Simulation summary

Q: What does optB86b-vdW give for Mg2RhAu4 (I4/mmm)?
A: The V/N is 18.1 Å³ per atom.

Task: estimate the r2SCAN meta-GGA result for Ba2LaHfO6 (C2/m).
Answer: V/N 16.7 Å³ per atom

Q: What does PET-OMat-S (machine-learned potential) give for Ba2PCl (R-3m)?
A: The V/N is 36.4 Å³ per atom.
In experiments on Ba2PCl (R-3m), the volume is 35.15 Å³/atom (diffraction).

Task: estimate the r2SCAN meta-GGA result for Er2Mg11Si (P4/nmm).
Answer: V/N 22.9 Å³ per atom

Task: estimate the r2SCAN meta-GGA result for ordered CdS0.6Se0.4 (Cm).
Answer: V/N 26.8 Å³ per atom

Task: estimate the DFT (PBEsol) result for Sc4ZrLi5 (P4/mmm).
Answer: V/N 20.0 Å³ per atom

Q: What does r2SCAN meta-GGA give for NbFeB4 (Pbam)?
A: The V/N is 8.3 Å³ per atom.

Task: estimate the LAK result for ordered Ge0.25Si0.75 (P3m1) ((0001) in-plane biaxial strain of +2.4%).
Answer: V/N 22.1 Å³ per atom

Task: estimate the optPBE-vdW result for CaBeF4 (calcium fluoroberyllate) (I4_1/a).
Answer: V/N 11.3 Å³ per atom

Task: estimate the r²SCAN+D3(BJ) result for SnZnO2 (P2_1/m).
Answer: V/N 14.7 Å³ per atom

Task: estimate the r²SCAN+rVV10 result for CrTa4Te4 (Pbam).
Answer: V/N 26.3 Å³ per atom

Q: What does r²SCAN+rVV10 give for LiBaAlBi2 (I-4m2)?
A: The V/N is 29.4 Å³ per atom.

Q: What does r2SCAN meta-GGA give for V12CoPd3 (Fm-3)?
A: The V/N is 13.4 Å³ per atom.

Q: What does r2SCAN meta-GGA give for Li4Ta3NbO12 (R3)?
A: The V/N is 10.5 Å³ per atom.

Task: estimate the r2SCAN meta-GGA result for CaY7Ag2Si6As4 (R3m).
Answer: V/N 22.1 Å³ per atom

Task: estimate the r2SCAN meta-GGA result for Cu2WO5 (C2/m).
Answer: V/N 13.4 Å³ per atom

Task: estimate the HSE06 hybrid DFT result for ordered Hg0.5Zn0.5Se0.5Te0.5 (I2_12_12_1) (8 GPa).
Answer: V/N 25.6 Å³ per atom

Q: What does r²SCAN+rVV10 give for La3AlCrSe7 (P1)?
A: The V/N is 25.5 Å³ per atom.

Task: estimate the r2SCAN meta-GGA result for ZrW3O8 (Cm).
Answer: V/N 12.9 Å³ per atom

Task: estimate the r2SCAN meta-GGA result for CoSbSe (Pmn2_1).
Answer: V/N 18.6 Å³ per atom

Q: What does r²SCAN+rVV10 give for Hg3SiS2F6 (P-3m1)?
A: The V/N is 17.0 Å³ per atom.

Task: estimate the r2SCAN meta-GGA result for double perovskite Ba2FeMoO6 (Fm-3m).
Answer: V/N 13.1 Å³ per atom
In the lab, it shows a volume of 13.13 Å³/atom (diffraction).

Q: What does r2SCAN meta-GGA give for LaCr4Al8 (I4/mmm)?
A: The V/N is 16.9 Å³ per atom.

Task: estimate the r2SCAN meta-GGA result for HfTiIr2Cu2Ga2 (P-4m2).
Answer: V/N 14.6 Å³ per atom